r2SCAN predicts that BaMg7Al5 (Imm2) has an elastic shear modulus of 32.7 GPa, an E of 80.2 GPa, a Poisson's ratio σ of 0.22, a crystal density of 2.59 g/cm³, a bulk modulus (K) of 48.6 GPa and a Ranganathan–Ostoja-Starzewski anisotropy index of 0.08.
r2SCAN gives Tb3Rh3Ga8 (Immm) an electron occupation of the 5d subshell per terbium atom of 2.1, an occupied Tb 5d band center relative to the Fermi level of -2.63 eV, an electron occupation of the 4d subshell per rhodium atom of 8.3, an occupied Rh 4d band center relative to the Fermi level of -2.59 eV, an electron occupation of the 4s subshell per gallium atom of 1.0 and an occupied Ga 4s band center relative to the Fermi level of -6.93 eV.
r2SCAN predicts that the Heusler Fe2VAl (111) surface (non-spin-polarized) (remark: may be polar) has a surface energy of 3.89 J/m².
PBEsol predicts that MnCoZn2 (P4mm) (remark: doubtful: it relaxed to a cell whose proportions differ from the given one's by over 8%) has a density of states within about 0.4 eV of the Fermi energy of 0.575 states/eV per atom and a largest on-site spin moment of 1.948 Bohr magnetons.
PBEsol gives Cu3Ga2Al (P4/mmm) (remark: without LO-TO splitting) a top zone-centre optical mode of 319 cm⁻¹.
r2SCAN gives Rb2AlH2F3 (Cmmm) an electron effective mass along a of 1.0 m_0, an electron effective mass along c of 1.5 m_0 and an electron mass parallel to the b-axis of 2.5 m_0.
r2SCAN predicts that SrRh2(P2O7)2 (P-1) (remark: without LO-TO splitting) has a top zone-centre optical mode of 1214 cm⁻¹.
r2SCAN predicts that Rb2AgLuF6 (I4/m) has an electron occupation of the 4p subshell per rubidium atom of 6.0, a mean energy of the filled rubidium 4p states measured from the valence band edge of -9.59 eV, an electron occupation of the 4d subshell per silver atom of 10, a mean energy of the filled silver 4d states measured from the valence band edge of -0.72 eV, an electron occupation of the 5d subshell per lutetium atom of 1.1 and a mean energy of the filled lutetium 5d states measured from the valence band edge of -4.29 eV.
r2SCAN gives YZrPb (P4/nmm) (remark: the magnetic order is undecided) a largest site-resolved magnetic moment of 0.25 Bohr magnetons, a magnetization of 0.00 T, an absolute spin polarisation at the Fermi level of 0.00 % and an E(lowest non-FM order) − E(FM) of -1 meV per magnetic atom.
r2SCAN predicts that HfZrTiZn (P4mm) has an imaginary part of the interband dielectric function at 0.5 eV of 59, an imaginary part of the interband dielectric function at 0.75 eV of 39, an imaginary part of the interband dielectric function at 1 eV of 34, an imaginary part of the interband dielectric function at 1.25 eV of 38, an imaginary part of the interband dielectric function at 1.5 eV of 37 and an imaginary part of the interband dielectric function at 2 eV of 18.
HSE06 predicts that Ba3SiO5 (I4/mcm) has a calculated minimum direct band gap of 5.07 eV, a crystal density of 5.76 g/cm³ and an energy relative to the most stable decomposition products of -1 meV per atom.
PBEsol gives PdNi2AuIn2 (Cmmm) an atomic volume of 17.4 A^3/atom.
r2SCAN gives Cs2Mo3O9(TeO3) (P6_3) a C11 of 113 GPa, a C12 of 44.4 GPa, a C13 of 28.8 GPa, a C33 of 47.9 GPa and a C44 of 16.6 GPa.
HSE06 gives electrons as charge carriers in Y2Mo3O12 (Pba2) a 900 K Seebeck coefficient when doped to 1e+18 carriers per cubic centimeter of -705 uV/K, a 900 K Seebeck coefficient when doped to 1e+19 carriers per cubic centimeter of -507 uV/K, a 900 K Seebeck coefficient when doped to 1e+20 carriers per cubic centimeter of -309 uV/K and a 900 K Seebeck coefficient when doped to 1e+21 carriers per cubic centimeter of -115 uV/K.
HSE06 gives LiTl4AcO8 (R3m) a calculated bandgap of 0.38 eV.
r2SCAN+rVV10 shifted to the HSE06 gap predicts that Ba2Zr6PCl17 (I4/m) has a static index of refraction (electronic only) of 2.76, a clamped-ion dielectric permittivity ε(∞) of 7.61, a RI at 589 nm of 2.54, a long-wavelength Δn of 0.082, a birefringence at 589 nm of 0.027 and a threshold energy for direct absorption of 1 per micrometer of 0.88 eV.
r2SCAN+rVV10 predicts that melt-quenched amorphous Si-Y-O-N (cation ratio Si:Y = 72:28, N/(N+O) = 0.23) (remark: a learned potential made the glass; this method failed its lab check; its conductivities tend to be low) has a thermal conductivity (Allen-Feldman, 300 K) of 0.801 W/m-K and a thermal diffusivity coefficient at 300 K of 0.395 mm²/s.
r2SCAN gives Ge substituting for In in Pd3Cu3In2 (Pmmm) (1 in 8) a density of states within about 0.4 eV of the Fermi energy of 0.330 states/eV per atom.
HSE06 predicts that ZrSn2O6 (P-31m) has a calculated minimum direct band gap of 5.02 eV, a calculated E_g^SOC of 5.02 eV and a calculated direct gap E_g,dir with spin-orbit coupling included of 5.02 eV.
r2SCAN gives RuSb4 (C222_1) a reciprocal of the direction-averaged inverse hole effective mass of 0.746 m_0.
TM predicts that RaZn2P2 (P-3m1) has an electron effective mass m* of 0.35 m_0.
Meep, on r2SCAN+rVV10 predicts that Ge2Te3 (P-1) (gap: own, wavelength: 365, period: 100, width: 30, height: 150) has a WGP extinction ratio at 365 nm of 25.8 dB and a TM transmittance of the wire-grid polarizer at 365 nm of 67 %.
r2SCAN gives LaZn2AlSi (Imm2) a CIELAB lightness of 78, an a* value of 2, a CIELAB b* of -3 and a C*_ab of 3.
HSE06 gives BaIn2ZrCl8 (P2/m) a calculated minimum direct band gap of 2.83 eV and a calculated E_g^SOC of 2.65 eV.
r2SCAN+rVV10 gives Cr4VTe8 (P-3m1) a 3d-projected local density of states at the Fermi level per eV per chromium atom of 0.23, a 3d-projected local density of states at the Fermi level per eV per vanadium atom of 0.59, a 5s-projected local density of states at the Fermi level per eV per tellurium atom of 0.012 and a 5p-projected local density of states at the Fermi level per eV per tellurium atom of 0.27.
r2SCAN+rVV10 predicts that Rb2P2S6 (Immm) has an electron occupation of the 4p subshell per rubidium atom of 6.0, a mean energy of the filled rubidium 4p states measured from the valence band edge of -9.94 eV, an electron occupation of the 3p subshell per phosphorus atom of 2.8, an electron occupation of the 3p subshell per sulfur atom of 4.6 and a mean energy of the filled sulfur 3p states measured from the valence band edge of -2.22 eV.
r2SCAN+U gives NaV3F10 (C2/c) an E_form of -3.18 eV atom⁻¹.
r2SCAN, at 300 K with vibrations gives CuAl2-type Ta2Ni (I4/mcm) a phonon-corrected volume V at 300 K from the r2SCAN meta-GGA of 15.55 A^3/atom. In the lab, it shows a volume of 15.69 Å³/atom (diffraction).
HSE06 gives trigonal HoH3 an intrinsic carrier density at 300 K of 1.6e+17 cm⁻³, an intrinsic carrier density at 600 K of 2.6e+18 cm⁻³ and an intrinsic carrier density at 900 K of 8.3e+18 cm⁻³.
r2SCAN with HSE06 band edges predicts that the Va_Sr defect in SrHfSi3O9 (P-6c2) (remark: further charges may be stable) has a N_unpaired (q = -1) of 1 and a N_unpaired (q = -2) of 0.00.
r2SCAN predicts that Ca2Au3Zn5 (P-4m2) has a 3d-projected local density of states at the Fermi level per eV per calcium atom of 0.48, a 5d-projected local density of states at the Fermi level per eV per gold atom of 0.054 and a 3d-projected local density of states at the Fermi level per eV per zinc atom of 0.006.
r2SCAN predicts that BaGaTeO6 (P-31c) has a ħω_p of 0.77 eV, a Fermi velocity v_F (rms) of 0.70 ×10⁵ m/s, a ρ_0 × λ of 65.1 ×10⁻¹⁶ Ω m², an ω_p,min of 0.75 eV, an ω_p,max of 0.82 eV and a product of resistivity and electron mean free path along the most favourable axis of 58.5 ×10⁻¹⁶ Ω m².